DFT results

[r2SCAN+rVV10] orthorhombic InGaN2(100) [wurtzite (11-20)]/tetragonal ZnGeP2(101) interface: interfacial work of separation = 1.56 J m⁻², closest atomic contact across the interface = 1.70 Å, interfacial dipole = -0.718 eV
[r2SCAN+U] Sr2NpMoO6 (space group P21/c): Mo–O nearest-neighbor distance = 2.12 Å, Np–O nearest-neighbor distance = 2.14 Å, Sr–O nearest-neighbor distance = 2.51 Å
[r2SCAN meta-GGA] HfTiCSb (space group P-3m1, No. 164): ωp = 4.61 eV, root-mean-square Fermi velocity = 4.75 ×10⁵ m/s, interconnect figure of merit ρλ = 11.8 ×10⁻¹⁶ Ω m², ωp,min = 3.45 eV, Drude plasma energy (maximum over directions) = 5.10 eV, ρλ product along the best axis = 9.56 ×10⁻¹⁶ Ω m²
[r2SCAN with HSE06 band edges] SbO2F (space group Cc, No. 9), F(O) defect, lattice site 4a (0.07 0.08 0.75), host decomposition products as atomic reservoirs (remark: further charges may be stable): E_form at the VBM (q = +1) = -2.21 eV, E_form at the VBM (q = -1) = 4.85 eV
[HSE06 hybrid DFT] K2Fe2Br7 (space group P-1): calculated band-gap energy = 2.04 eV
[r2SCAN+D3(BJ)] Cs2UO4 (space group I4/mmm, No. 139), (001) plane strained biaxially by +2.25%, remaining dimensions unchanged: strain energy Es = 10.44 meV per atom, direction-averaged in-plane stress σip (positive for tension) = 3.414 GPa
[r2SCAN meta-GGA] Mg2Pd3Al5 (space group Cmc2_1, No. 36): V/N = 16.4 Å3/atom
[r2SCAN+rVV10] CH3EuO7S (space group P4_1, No. 76): V/N = 10.5 Å3/atom [experiment: volume 10.66 Å³/atom (296 K, diffraction)]
[perturbation theory (r2SCAN)] NaMoO2 (space group P-1, No. 2), temperature: 900, bands: hse06, carriers: electrons, doping: 19: electronic dielectric constant supplied to AMSET = 8.2
[r2SCAN meta-GGA] Cd3ZnO4 (space group P-43m): elastic tensor component C11 = 129 GPa, elastic tensor component C12 = 111 GPa, elastic tensor component C44 = 34.0 GPa
[r2SCAN meta-GGA] Ag3AuF12 (space group P-1, No. 2): number of electrons in occupied 4d states per Ag atom = 9.1, band center ε_4d − EF of occupied Ag states = -2.85 eV, number of electrons in occupied 5d states per Au atom = 7.9, band center ε_5d − EF of occupied Au states = -6.46 eV, number of electrons in occupied 2p states per F atom = 5.5, band center ε_2p − EF of occupied F states = -3.44 eV
[r2SCAN meta-GGA] Cs5SiBiAs2 (space group Pnma, No. 62): calculated band-gap energy = 0.87 eV
[HSE06 with spin–orbit coupling] PbSn3Te4 (space group Cmmm, No. 65), holes: Seebeck coefficient (1e+18 cm⁻³ doping, 900 K) = 69 μV/K, Seebeck coefficient (1e+19 cm⁻³ doping, 900 K) = 131 μV/K, Seebeck coefficient (1e+20 cm⁻³ doping, 900 K) = 210 μV/K, Seebeck coefficient (1e+21 cm⁻³ doping, 900 K) = 92 μV/K
[HSE06 hybrid DFT] ordered BaGa0.5Al0.5 (space group R3m, No. 160), +1.5% isotropic strain within the (0001) plane (remark: without LO-TO splitting): highest optical phonon frequency at Γ = 285 cm^-1
[r2SCAN meta-GGA] TaAu5 (space group P-62m, No. 189): shear modulus = 47.5 GPa, Young modulus = 131 GPa, Poisson ratio = 0.38, ρ = 18.6 g cm⁻³, bulk modulus = 180 GPa, Ranganathan–Ostoja-Starzewski anisotropy index = 0.71
[r2SCAN meta-GGA] MgCoNiGa (space group F-43m, No. 216): mean Bader basin volume V_Bader of Mg = 4.9 Å^3, mean Bader basin volume V_Bader of Co = 15.2 Å^3, mean Bader basin volume V_Bader of Ni = 15.7 Å^3, mean Bader basin volume V_Bader of Ga = 14.6 Å^3
[HSE06 hybrid DFT] stannite Cu2CdSnSe4, Cd(Cu) defect (remark: further charges may be stable): (0/+1) donor level above the valence band = 0.61 eV, (0/+1) donor level below the conduction band = 0.00 eV
[r2SCAN meta-GGA] ordered CaMg0.5Zn0.5 (space group Cmcm, No. 63): shear modulus = 13.5 GPa, Young modulus = 35.4 GPa, Poisson ratio = 0.31, ρ = 2.52 g cm⁻³, bulk modulus = 30.8 GPa, Ranganathan–Ostoja-Starzewski anisotropy index = 1.2
[r2SCAN with spin–orbit coupling] Na3RhCl6 (space group P-31c, No. 163), conduction-band electrons (remark: The electrons are so heavy that they may hop rather than move in bands, which the calculation assumes): Seebeck coefficient (1e+18 cm⁻³ doping, 300 K) = -706 μV/K, Seebeck coefficient (1e+19 cm⁻³ doping, 300 K) = -508 μV/K, Seebeck coefficient (1e+20 cm⁻³ doping, 300 K) = -309 μV/K
[r2SCAN+rVV10] Li2Pt2Sn(1-10) surface (space group P-1, No. 2): surface energy σ = 1.01 J m⁻²
[HSE06+D3] Mo2Se3Te (space group P2/m), sheet, 3 layers: cleaving energy = 0.37 J m⁻²
[r2SCAN meta-GGA] LaIrGeSi (space group Cmcm, No. 63): R at λ = 450 nm = 42 %, R at λ = 550 nm = 46 %, R at λ = 633 nm = 47 %, R at λ = 650 nm = 47 %
[DFT-LDA] PdNiSn4 (space group P4/mmm, No. 123): density of electronic states g(E) within roughly 0.2 eV on either side of the Fermi level = 0.429 states/eV per atom
[r2SCAN with HSE06 band edges] ZnSnP14 (space group Pnma), interstitial H: zero-phonon line for hole capture in charge state -1 = 1.01 eV, relaxation energy E_rel (hole capture, initial charge -1) = 0.58 eV